r2SCAN predicts that Ga2BiSb (P-4m2) (1 + 1 superlattice) has an average volume per atom of 30.4 Å³/atom.

PBEsol gives NbVRu<sub>3</sub>Ge<sub>2</sub> (R3m) (1 + 1 superlattice) an average volume per atom of 14.9 Å³/atom.

HSEsol gives Cd<sub>12</sub>Zn<sub>3</sub>SnSe<sub>16</sub> (I-43m) an average volume per atom of 27.3 Å³/atom.

rev-vdW-DF2 predicts that Mn2CrS6 (C2/m) has an average volume per atom of 16.9 Å³/atom.

r2SCAN predicts that CsScCdCl<sub>6</sub> (P312) has an average volume per atom of 33.6 Å³/atom.

When AgUVO6 (P21/c) is measured, the volume is 14.01 Å³/atom (diffraction). r2SCAN predicts that AgUVO<sub>6</sub> (P2<sub>1</sub>/c) has an average volume per atom of 14.6 Å³/atom.

r²SCAN+rVV10 gives Li<sub>4</sub>NpO<sub>5</sub> (I4/m) an average volume per atom of 9.6 Å³/atom.

PET-MAD-S 1.6+D3(BJ) (machine-learned potential) gives MgCdSSe (P3m1) (+1% biaxial strain in the (0001) plane) an average volume per atom of 25.6 Å³/atom.